Simulation summary

L12 PtNi3, biaxially strained by +2% in the (111) plane | MEAM (force field) | average volume per atom 12.3 Å^3/atom
YScPd4Al2 (P-6m2) | DFT (r2SCAN) | spectral reflectance R(λ) at 450 nm 44 % | spectral reflectance R(λ) at 550 nm 35 % | spectral reflectance R(λ) at 633 nm 59 % | spectral reflectance R(λ) at 650 nm 62 %
YSbO3 (R3m) | DFT (r2SCAN) | average volume per atom 17.7 Å^3/atom
CaRu2GeSi (I4mm) | DFT (r2SCAN) | mean Bader charge on calcium atoms 1.44 e | mean Bader charge on ruthenium atoms -0.84 e | mean Bader charge on germanium atoms -0.22 e | mean Bader charge on silicon atoms 0.45 e
Ca2NiAu3Ga4 (P-4m2), biaxially strained by +1.2% in the (100) plane | r2SCAN+rVV10 (remark: doubtful) | strain energy per atom 2.216 meV atom⁻¹
CoPt2Pd (11-20) surface (R-3m), 6.8 Å thin film | HSE12 | density of electronic states g(E) within roughly 0.2 eV on either side of the Fermi level 0.258 states/eV per atom | spin polarisation near the Fermi level -18.30 % | largest atomic spin magnetic moment 2.549 μ_B
BiCoSbO6 (P4_2nm) | r2SCAN+U | absolute value of the spin moment μS at the Co site (SOC included) 2.62 μ_B
ordered Hg0.4Cd0.6S0.2Se0.8 (Imm2) | DFT (PBEsol) | lowest Γ-point phonon frequency excluding acoustic modes (imaginary reported as negative) 20.74 cm-1
ZnGa2O4 (Imma), Mg replacing Ga (Mg_{Ga}), 4a site (0, 0, 0), most favorable growth conditions for the defect | r2SCAN with HSE06 band edges (remark: further charges may be stable) | charge-state 0 formation energy (EF at the VB maximum) 1.65 eV | charge-state -1 formation energy (EF at the VB maximum) 2.41 eV
CaIn5Al (P4/mmm) | DFT (r2SCAN) | bulk modulus B0 45 GPa
melt-quenched amorphous Al24.9P8.4K3.1Ca1.9O61.8 | r2SCAN+rVV10 (remark: a learned potential made the glass) | mass per unit volume 2.817 g/cm³ | Young's modulus of elasticity 90.639 GPa | average cation coordination number 4.789 | mean bond length 1.953 Å | ΔE_form -2.998 eV/atom
ordered BaGa1.5Al2.5 (Ibam) | DFT (r2SCAN) | second-order elastic constant C11 111 GPa | second-order elastic constant C12 34.2 GPa | second-order elastic constant C13 31.5 GPa | second-order elastic constant C22 109 GPa | second-order elastic constant C23 25.8 GPa | second-order elastic constant C33 108 GPa
BaHf(BO3)2 (R-3c) | DFT (r2SCAN) | average volume per atom 13.0 Å^3/atom [observed: BaHf(BO3)2 (R3c): volume 13.00 Å³/atom (295 K, diffraction)]
ordered Cd0.75Zn0.25O (Pmn2_1) | DFT (r2SCAN) | a-axis lattice thermal conductivity at 300 K (r2SCAN, phonon BTE) 6.49 W m⁻¹ K⁻¹ | b-axis κl at T = 300 K obtained by solving the BTE with the r²SCAN functional 5.68 W m⁻¹ K⁻¹ | κL,c(300 K) from DFT (r2SCAN) + phonon BTE 8.24 W m⁻¹ K⁻¹ | r2SCAN BTE mean free path Λ50 at 50% thermal conductivity accumulation at 300 K 26.7 nm | isotopically pure average lattice thermal conductivity at 300 K (r2SCAN, BTE) 7.00 W m⁻¹ K⁻¹ | relative weight of four-phonon processes in the scattering of heat-conducting phonons at 300 K (r2SCAN Boltzmann transport) 15.0 %
ordered Pt3Si0.75Ge0.25 (P-42m) | HSE12s (remark: doubtful: the cell and its end members may not have kept one structure) | enthalpy of mixing ΔH_mix from the I4/mcm end members Pt3Ge and Pt3Si 2.286 meV atom⁻¹
Cu4Au3Zn4 (Immm) | DFT (r2SCAN) (remark: metallic, and in good metals electrons carry most of the heat) | Pugh's ratio B/G 4.61 | vl 3.89 km s⁻¹ | transverse acoustic velocity 1.59 km s⁻¹ | average sound velocity 1.81 km s⁻¹ | Debye temperature 224 K | minimum phonon thermal conductivity 0.68 W m⁻¹ K⁻¹
Sr6CaHf(BO3)6 (R-3), holes | HSE06+SOC (remark: The holes are so heavy that they may hop rather than move in bands, which the calculation assumes) | thermopower at 600 K for a doping level of 1e+18 cm⁻³ 811 μV K⁻¹ | thermopower at 600 K for a doping level of 1e+19 cm⁻³ 613 μV K⁻¹ | thermopower at 600 K for a doping level of 1e+20 cm⁻³ 414 μV K⁻¹ | thermopower at 600 K for a doping level of 1e+21 cm⁻³ 215 μV K⁻¹
NbWMo (C2/m) | DFT (r2SCAN) | N(EF) including spin-orbit coupling 0.46 per eV per atom
ZrGa2Al3 (C2/c) | DFT (r2SCAN) (remark: elastically unstable) | second-order elastic constant C44 -0.6 GPa | second-order elastic constant C55 67.5 GPa | second-order elastic constant C66 67.1 GPa | second-order elastic constant C15 -5.2 GPa | second-order elastic constant C25 5.5 GPa | second-order elastic constant C35 7.9 GPa
Sc5MgAl6 (Immm) | DFT (r2SCAN) | hyperbolic window width 0.00 eV | mean ε2 over 800–2500 nm (interband only, no Drude term) 29
BaMg2AgSi (I4mm) | mBEEF (remark: doubtful: the average over energy may be far from the value at the Fermi level itself, and can even change the other way) | density of electronic states g(E) within roughly 0.2 eV on either side of the Fermi level 0.419 states/eV per atom
Mg3N2 (310) surface (Pbcn) | DFT (r2SCAN) | surface energy σ 1.63 J/m²
monoclinic SiAs (C2/m) | r2SCAN+rVV10 | Si rms displacement from equilibrium along a, ⟨u_a²⟩^(1/2), at 298 K 0.112 Å | root-mean-square displacement of silicon atoms along b at 298 K 0.086 Å | r.m.s. amplitude of thermal vibration of Si along the c-axis at T = 298 K 0.104 Å | As rms displacement from equilibrium along a, ⟨u_a²⟩^(1/2), at 298 K 0.112 Å | root-mean-square displacement of arsenic atoms along b at 298 K 0.089 Å | r.m.s. amplitude of thermal vibration of As along the c-axis at T = 298 K 0.104 Å
Tb3ReO7 (Amm2) | r2SCAN and HSE06 | strongest infrared line wavenumber 291 cm-1 | IR intensity of the most intense mode 1683 km/mol | ΣI_IR 11303 km/mol | highest polar LO phonon frequency 814 cm-1